PET-OMAD-S (machine-learned potential) gives layered LiCoO2 ((0001) biaxial strain, ε = -1.5%) a frequency of the lowest Γ-point optical mode (negative values denote imaginary frequencies) of 260.0 cm⁻¹, an isotropic average of the lattice thermal conductivity tensor at 300 K of 33.78 W/m·K, a lattice thermal conductivity perpendicular to the c axis at 300 K of 46.35 W/m·K, a κph ∥ c at 300 K of 8.644 W/m·K and a mean phonon thermal conductivity κph at 300 K, excluding phonon-isotope scattering of 34.64 W/m·K. Experiment gives unstrained LiCoO2 (R-3m) a thermal conductivity of 4 W/(m K) (polycrystal, 280 K, steady-state). an optimally tuned hybrid (PBE-based) predicts that α-LiMgN in F-43m has a calculated difference between the minimum direct gap and the fundamental gap with the optimally tuned hybrid functional of 0.11 eV, a tuned short-range Hartree–Fock exchange fraction of 25.2 % and a spread of the WF selected for tuning of 1.48 Å². PET-OMAD-S (machine-learned potential) gives ordered Cd0.5Zn0.5Se in P3m1 a volume of 25.2 Å³/atom. PET-MAD-S 1.6 (machine-learned potential) predicts that NaAgO in I4/mmm (under uniaxial strain of +1% in the [001] direction) has a total energy per atom referenced to zero strain of 0.409 meV per atom and a uniaxial stress (+ tensile, − compressive) of 0.760 GPa. r2SCAN predicts that ScU2B3N3 in Cmcm has a density of 9.85 g cm⁻³, a cohesive energy per atom of 6.62 eV/atom and a DOS(EF) of 0.364 per eV per atom. vdW-DF2 predicts that a sheet of MgCdCl4 has an E_vac − E_VBM of 8.25 eV. PBE gives clausthalite (PbSe) a Voigt-Reuss-Hill Poisson ratio ν_VRH of 0.262, a longitudinal acoustic velocity (polycrystalline average) of 3.259 km/s, an aggregate shear-wave velocity VS of 1.851 km/s and a Debye temperature from elastic wave velocities of 197.4 K. In the lab, PbSe (Fm-3m) shows a Poisson's ratio of 0.29 (rock salt, ultrasonic sound velocity), a longitudinal speed of sound of 3200 m/s (300 K, ultrasonic pulse-echo), a transverse speed of sound of 1750 m/s, or 1.75 km/s (300 K, ultrasonic pulse-echo) and a Debye temperature of 138 K (cubic, single crystal). PBEsol predicts that fluorite-type ScH2 in Fm-3m has an intrinsic resistivity at 300 K of 11.1 μΩ·cm. rev-vdW-DF2 gives BN in P-6m2 (initially P-6m2) a density of 2.313 g cm⁻³, a mean distance to the closest neighbouring atom of 1.450 Å, an a of 2.512 Å, a lattice parameter c of 6.519 Å and a minimum nearest-neighbour distance for B of 1.450 Å. In experiments on BN (P-6m2), a = 2.504, c = 6.674 Å (α-BN, graphite type). In experiments on BN (cubic, F-43m), the density is 3.48 g/cm³ (theoretical full density). G₀W₀@r2SCAN gives BaMn(CO3)2 in R-3 (start: r²SCAN) a fundamental gap from single-shot GW on top of r²SCAN of 6.08 eV, a smallest same-spin direct gap from G0W0 on top of r²SCAN of 6.08 eV, a splitting between majority- and minority-spin conduction band minima in r²SCAN-based G0W0 of 0.00 eV and a spin splitting ΔE_VBM (G₀W₀/r²SCAN) of 0.00 eV. r2SCAN predicts that Nb3SbS6 in Cm has a net spin moment of 0.00 μB/atom. r2SCAN+U+rVV10 fit to orders, Monte Carlo gives Rb2CrBrCl3 in Aea2 a Curie point from a fit to magnetic orderings of 142 K. When Rb2CrBrCl3 (phase not stated) is measured, the Curie temperature is 55 K.